| Compound | Space group | System | Method | Result | experimental value |
|---|---|---|---|---|---|
| C12H9FN2O | Cc | - | HSE06 | theoretical bandgap 3.95 eV | - |
| La2CuSbS5 | Ima2 | electrons as charge carriers | r2SCAN+SOC | peak thermoelectric power factor per relaxation time at 300 K 13 ×10¹⁰ W/(m K² s); peak thermoelectric power factor per relaxation time at 600 K 18 ×10¹⁰ W/(m K² s); peak thermoelectric power factor per relaxation time at 900 K 19 ×10¹⁰ W/(m K² s) | - |
| BN | P-6m2 | - | r2SCAN and r2SCAN+rVV10 | electronic contribution to the dielectric constant 3.89; ε0 − ε∞ 1.36; refraction index 1.97; Δn 0.486; reflectance R (hν < Eg) 0.107; optical polarizability 2.07 Å³ per formula unit | BN (hexagonal layered (hBN), P63/mmc): size of the birefringence = 0.9 (single crystal, at 250 nm, optically negative, imaging spectroscopic ellipsometry); BN (phase not stated): electronic permittivity = 4.5; BN (zincblende, F-43m): refractive index = 2.117 (visible range) |
| NaBrF2 | P63/mmc | - | PET-MAD-S 1.6 (machine-learned potential) | min. optical phonon freq. at Γ (imag. as negative) -42.51 cm^-1 | - |
| carbon dioxide-I | - | at 2 GPa | HSE06+D3 | a 5.377 angstrom; calculated density 1.880 g/cc; mean nearest-neighbor separation 1.160 angstrom; smallest first-neighbour distance of oxygen 1.160 angstrom; distance from oxygen to the furthest atom in its first coordination sphere 1.160 angstrom; ΔV/V0 -14.40 % | CO2 (dry ice, cubic, Pa-3) at ambient pressure: a = 5.6 Å (single crystal); CO2 (solid, Pa-3) at ambient pressure: density = 1.565 g/cm³ (193 K) |
| ordered Mg0.5Hg0.5S | Pna21 | - | r²SCAN | formation energy relative to the convex hull 35 meV atom⁻¹; cohesion energy 2.94 eV/atom; calculated density 4.95 g/cc; E_form (SOC) -0.931 eV/atom | - |
| YAuAl | Pnma | - | r²SCAN | ρλ product along the least favorable axis 28.2 ×10⁻¹⁶ Ω m² | - |
| Cu2HgSnSe2S2 | C2 | (110) surface | r²SCAN | γ_surf 0.40 J m⁻² | - |